First-principles data

We ran r2SCAN on Mg6CoGa2 [Imm2] and found that its mean Bader atomic volume of magnesium is 7.4 Å^3, its mean Bader atomic volume of cobalt is 43.3 Å^3 and its mean Bader atomic volume of gallium is 39.8 Å^3. We ran r2SCAN+rVV10 on Si75C25 glass (2.384 g/cm3) (remark: a learned potential made the glass; this method failed its lab check; its conductivities tend to be low) and found that its harmonic (Allen-Feldman) thermal conductivity at 100 K is 0.395 W/m-K, its harmonic (Allen-Feldman) thermal conductivity at 150 K is 0.556 W/m-K, its harmonic (Allen-Feldman) thermal conductivity at 200 K is 0.654 W/m-K, its harmonic (Allen-Feldman) thermal conductivity at 250 K is 0.715 W/m-K, its harmonic (Allen-Feldman) thermal conductivity at 400 K is 0.797 W/m-K and its harmonic (Allen-Feldman) thermal conductivity at 500 K is 0.820 W/m-K. We ran r2SCAN on cassiterite (tin dioxide) and found that its most intense Raman peak is 625 cm^-1, its strongest Raman peak area as % of total spectral area is 74, its differential Raman cross section per unit volume of the strongest line is 46 ×10⁻⁹ per cm per sr, its Raman efficiency summed over all modes is 63 ×10⁻⁹ per cm per sr and its average high-frequency dielectric constant ε∞ is 4.12. When it is measured, the electronic permittivity is 4.05 (average over crystal directions). We ran r2SCAN on CuIr2Hf [P4/mmm, No. 123] and found that its maximum ρλ over the transport axes is 19.9 ×10⁻¹⁶ Ω m². We ran r2SCAN on SnCu2LaN [Cmcm, No. 63] and found that its per-atom electron population of the occupied La(5d) states is 1.7, its band center ε_5d − EF of occupied La states is -2.80 eV, its per-atom electron population of the occupied La(4f) states is 0.2, its band center ε_4f − EF of occupied La states is -1.90 eV, its per-atom electron population of the occupied Cu(3d) states is 9.6 and its band center ε_3d − EF of occupied Cu states is -3.13 eV. When Pm-3m NdCd(111) on P-3m1 SrMg2N2(0001) is calculated with r2SCAN+rVV10 (remark: this method failed a lab check: work of separation), the work per unit area to separate the interface into two free surfaces is 1.29 J/m2. When a substitutional In impurity at the Pb site (In_Pb) (6-fold site) in ordered PbS0.5Te0.5 [Pmc21, No. 26] (1 in 16) is calculated with MS0, the calculated widest DOS gap near the Fermi level EF is 0.250 eV and the calculated energy gap between occupied and unoccupied states is 0.000 eV. When Sr3Al4O9 [P-1] is calculated with r2SCAN (remark: without LO-TO splitting), the highest Γ-point phonon frequency is 882 cm^-1. When HfSc3Tl3Te8 [R-3m, No. 166] is calculated with r2SCAN+rVV10, the main component Vzz of the EFG tensor at Hf is -4.31 ×10²¹ V/m², the (Vxx − Vyy)/Vzz at the Hf site is 0.00, the Hf NQCC (absolute value) is 351 MHz and the highest zero-field quadrupole resonance frequency of the Hf nuclei is 75.3 MHz. When Au2RbPTe4 [I222, No. 23] is calculated with r2SCAN-L, the calculated min. direct gap is 0.556 eV. We ran r2SCAN with the coupling to phonons on Cd2Zr4O [C2/m, No. 12] and found that its γ (r2SCAN, with SOC correction if any) is 20.32 mJ/(mol K²). When Rh9La2Ba [R-3m, No. 166] is calculated with r2SCAN, the bare plasma frequency ωpl is 3.43 eV, the square root of the mean-square Fermi velocity is 2.90 ×10⁵ m/s, the bulk resistivity × electron mean free path is 13.4 ×10⁻¹⁶ Ω m², the smallest intraband plasma frequency is 2.90 eV, the highest plasma frequency ωp in any direction is 3.66 eV and the ρ × λ (best axis) is 12.5 ×10⁻¹⁶ Ω m².